We ran r²SCAN on Sr7S2Br10 (Pm) and found that its formation energy is -2.36 eV per atom.
We ran r2SCAN+D4 on MoSe2 (P-6m2) and found that its formation energy is -0.73 eV per atom. In experiments on MoSe2 (P63/mmc), the formation enthalpy is -234.2 kJ/mol, or -0.8091 eV/atom (powder, 298.15 K, fluorine-combustion calorimetry).
When Ti2Mg5Si2C (P-3m1) is calculated with r²SCAN, the formation energy is -0.27 eV per atom.
When plutonium tetrachloride (I4_1/amd) is calculated with r2SCAN+rVV10, the formation energy is -2.12 eV per atom.
We ran r²SCAN on PdCs2 (P6_3/mmc) and found that its formation energy is 0.07 eV per atom.
When InNi4La (Cmmm) is calculated with r²SCAN, the formation energy is -0.28 eV per atom.
When Cu3BaK2As3 (R-3c) is calculated with r2SCAN+rVV10, the formation energy is -0.53 eV per atom.
When FeInO2(OH)2 (Cc) is calculated with r²SCAN, the formation energy is -1.48 eV per atom.
When Zn3NaBO5 (P1) is calculated with r²SCAN, the formation energy is -1.86 eV per atom.
We ran GGA-PBE on Li4LaAl8 (I4/mmm) and found that its formation energy is -0.23 eV per atom.
When Pb2CsClF4 (P4mm) is calculated with r2SCAN+rVV10, the formation energy is -2.49 eV per atom.
We ran r²SCAN on KCuCr2Se4 (C2) and found that its formation energy is -0.82 eV per atom.
We ran r2SCAN+U on inverse spinel copper ferrite (Imma) and found that its formation energy is -1.41 eV per atom. As measured, CuFe2O4 (phase not stated) has a formation enthalpy of -230.69 kcal/mol (single crystal, 298 K).
When Zn3In2S6 (P3m1) is calculated with r2SCAN+rVV10, the formation energy is -0.81 eV per atom.
We ran GGA-PBE on Ni2Sc (Fd-3m) and found that its formation energy is -0.53 eV per atom. In the lab, it shows a formation enthalpy of -129 kJ/mol (by direct synthesis calorimetry).
When GaCsHP3O10 (C2) is calculated with r²SCAN, the formation energy is -2.27 eV per atom.
We ran r²SCAN on ScP3O8F2 (P1) and found that its formation energy is -2.77 eV per atom.
When Nb2CN (Imm2) is calculated with PET-OMat-S (machine-learned potential), the formation energy is -0.71 eV per atom.
When Nb3ScS5 (P3m1) is calculated with r²SCAN, the formation energy is -1.29 eV per atom.
We ran GGA-PBE on TiSmSi (P4/nmm) and found that its formation energy is -0.62 eV per atom.
We ran GGA-PBE on Si3GeO8 (Immm) (remark: doubtful: it includes the strain energy of another functional's geometry) and found that its formation energy is -2.31 eV per atom.
When MoCrI2Cl4 (Fdd2) is calculated with r2SCAN+U+rVV10, the formation energy is -1.06 eV per atom.
When Al2CaSb2 (R-3m) is calculated with r2SCAN+rVV10, the formation energy is -0.52 eV per atom.
When Be2Sc2P3 (R-3m) is calculated with r²SCAN, the formation energy is -1.10 eV per atom.